{"formula": "CsO3Pa", "sg": "Fd-3m, No. 227", "xc": "HSE06", "computed Eg [eV]": 4.22}
{"formula": "zinc-blende BP", "sg": "F-43m", "case": "-1.2% biaxial strain in the (001) plane", "xc": "PET-OMat-S (machine-learned potential)", "mean κ_lat (T = 300 K) [W m⁻¹ K⁻¹]": 464.0, "phonon thermal conductivity κph in the plane normal to c at 300 K [W m⁻¹ K⁻¹]": 462.8, "κL along the c axis at 300 K [W m⁻¹ K⁻¹]": 466.5, "κl,avg (300 K, no isotope scattering) [W m⁻¹ K⁻¹]": 521.5, "lab value": "unstrained BP (F-43m): thermal conductivity = 350 W/(m K) (300 K), thermal conductivity = 490 W/(m K)"}